First-principles data

At the r2SCAN meta-GGA level, RuS2 (space group Pnnm) (at 300 K) shows a 50% thermal conductivity accumulation frequency of 118 cm⁻¹ and a 90% thermal conductivity accumulation frequency of 236 cm⁻¹.
According to DFT (PBEsol), OTi4Zn2 (space group C2/m) has an atomic volume of 13.8 Å^3/atom.
At the r2SCAN meta-GGA level, AcCaRhZn (space group Amm2) shows a Fermi-level DOS projected onto Ca 3d orbitals (per eV per Ca atom) of 0.39, a Fermi-level DOS projected onto Ac 6d orbitals (per eV per Ac atom) of 0.83, a Fermi-level DOS projected onto Ac 5f orbitals (per eV per Ac atom) of 0.15, a Fermi-level DOS projected onto Rh 4d orbitals (per eV per Rh atom) of 0.26 and a Fermi-level DOS projected onto Zn 3d orbitals (per eV per Zn atom) of 0.008.
According to HSE06 hybrid DFT, Lu2Mn3Fe (space group R-3m) (remark: doubtful) has an atomic volume of 20.8 Å^3/atom.
At the HSE06 hybrid DFT level, Ba2O6SnTi (space group P4/mmm) shows an a of 5.718 angstrom, a cell parameter along the c axis of 4.064 angstrom, a theoretical density of 6.714 g/cc, an avg. NN distance r_NN of 2.165 angstrom and a Ba–neighbour distance averaged over the 12 closest atoms of 2.864 angstrom.
According to r2SCAN meta-GGA, Mg3S2SnTe2 (space group P3m1) (at 6 GPa) has an a of 4.056 angstrom, a cell parameter along the c axis of 14.83 angstrom, a theoretical density of 4.015 g/cc, an avg. NN distance r_NN of 2.540 angstrom and a ⟨d⟩ from the Mg site to its 4 NNs of 2.514 angstrom.
According to r2SCAN meta-GGA, KBa2AcO4 (space group P2/m) has an energy separation ΔE to the next valence band of 0.02 eV.
At the r²SCAN shifted to the HSE06 gap level, Ga4HgMnS8 (space group P-4) shows an ordinary index n_o at 589 nm (E ⊥ c) of 2.48 and a refractive index for 589 nm light polarised parallel to the c-axis of 2.45.
At the HSE06 with spin–orbit coupling level, the In0.0625Al0.3125Ga0.625P/In0.25Al0.3125Ga0.4375P interface on GaAs(110) shows a CBO (In0.25Al0.3125Ga0.4375P relative to In0.0625Al0.3125Ga0.625P) of 0.064 eV, a VBO (In0.0625Al0.3125Ga0.625P relative to In0.25Al0.3125Ga0.4375P) of 0.051 eV, a theoretical E_g(In0.0625Al0.3125Ga0.625P) of 1.979 eV and a theoretical E_g(In0.25Al0.3125Ga0.4375P) of 2.095 eV.
At the r²SCAN+rVV10 level, Se3Sr (space group P21) shows a convex hull distance ΔE_hull of 91 meV atom⁻¹, a cohesive energy (E_coh) of 3.62 eV per atom and a theoretical density of 4.72 g/cc.
According to r2SCAN meta-GGA, Ag4AlBaMg2 (space group R-3m) has a Fermi-level DOS projected onto Ba 5d orbitals (per eV per Ba atom) of 1.30, a Fermi-level DOS projected onto Ag 4d orbitals (per eV per Ag atom) of 0.045 and a Fermi-level DOS projected onto Al 3p orbitals (per eV per Al atom) of 0.80.
At the r²SCAN with spin–orbit coupling level, p-type transport in O12Rh2S3 (space group R-3) (remark: The holes are so heavy that they may hop rather than move in bands, which the calculation assumes) shows a thermopower S with 1e+18 carriers/cm³ at 900 K of 864 μV/K, a thermopower S with 1e+19 carriers/cm³ at 900 K of 667 μV/K, a thermopower S with 1e+20 carriers/cm³ at 900 K of 468 μV/K and a thermopower S with 1e+21 carriers/cm³ at 900 K of 269 μV/K.
According to r²SCAN+rVV10 with HSE06 band edges, manganese replacing molybdenum in 2H-MoS2 has a number of unpaired electrons (q = +1) of 0.00, a number of unpaired electrons (q = 0) of 1, a number of unpaired electrons (q = -1) of 2 and a number of unpaired electrons (q = -2) of 3.
At the r2SCAN meta-GGA level, CuOSbSe (space group Aem2) shows a convex hull distance ΔE_hull of 73 meV atom⁻¹, a cohesive energy (E_coh) of 3.59 eV per atom, a theoretical density of 6.48 g/cc and a heat of formation with spin-orbit effects included of -0.627 eV per atom.
At the r2SCAN meta-GGA level, Co5MoTi4 (space group P4/mmm) shows a volume-normalised absorption cross-section of a small spherical particle in water over 400–700 nm of 7.8 μm²/μm³ and a volume-normalised absorption cross-section of a small spherical particle in water over 700–1350 nm of 5.1 μm²/μm³.
According to r²SCAN+rVV10, CuK2P (space group Cmcm) has an occupation n_3p per K atom of 6.0, a mean energy of the filled potassium 3p states measured from the valence band edge of -14.86 eV, an occupation n_3d per Cu atom of 9.8, a mean energy of the filled copper 3d states measured from the valence band edge of -2.17 eV, an occupation n_3p per P atom of 4.7 and a mean energy of the filled phosphorus 3p states measured from the valence band edge of -1.72 eV.
According to diffusion Monte Carlo on cohesion (with LDA's fixed nodes, against r²SCAN+rVV10), SrTe4Y2 (space group P2/m) has a change in cohesive energy on going from DFT to diffusion QMC of 0.02 eV per atom.
At the DFT (PBEsol) level, indium replacing gallium (5-fold site) in Al4Ca2CuGa3 (space group C222) (1 in 9) shows a substitution energy E_sub of 0.58 eV.
According to r2SCAN meta-GGA, a neutral missing gallium atom in BGa7N8 (space group Cm) (site 4b at 0.34 0.24 0.17, Ga-rich) has an E_form of 5.84 eV.
According to r2SCAN meta-GGA, Mo4MgAl19 (space group P1) (close pair) (remark: doubtful: the reference from which the result counts may be unsound) has a defect–defect interaction energy (negative if attractive) of 0.210 eV.
According to PET-OMat-S (machine-learned potential), ordered Cd0.2Zn0.8Se0.4Te0.6 (space group R3m) (-1% uniaxial strain along [1-100]) has an E(ε) − E(0) of 0.458 meV atom⁻¹ and a stress along the uniaxial loading direction (positive for tension) of -0.527 GPa.
At the r²SCAN shifted to the HSE06 gap level, beta-CdP2 (space group P43212) shows a refractive index n (λ → ∞) of 2.91, a high-frequency dielectric constant of 8.45, a RI at 589 nm of 3.29, a birefringence Δn at long wavelengths of 0.059, an optical birefringence at 589 nm of 0.098 and a direct optical absorption onset E_onset at 1 μm⁻¹ of 2.45 eV. In experiments on CdP2 (P43212), the refractive index is 3.422 (single crystal, at 632.8 nm, in the basal plane, 293 K). In experiments on CdP2 (tetragonal), the electronic permittivity is 8.1 (single crystal, in the basal plane, 300 K, infrared reflectivity oscillator fit).
According to r2SCAN meta-GGA, Heusler GeMnRh2 (space group Fm-3m) has a K_0 of 209 GPa.
According to r²SCAN+rVV10 with HSE06 band edges, hydrogen at an interstitial site in Cl2I2Ta (space group Immm) (remark: further charges may be stable) has a (+/0) donor level above the valence band of 1.14 eV and a donor ionization energy (+/0) of 0.86 eV.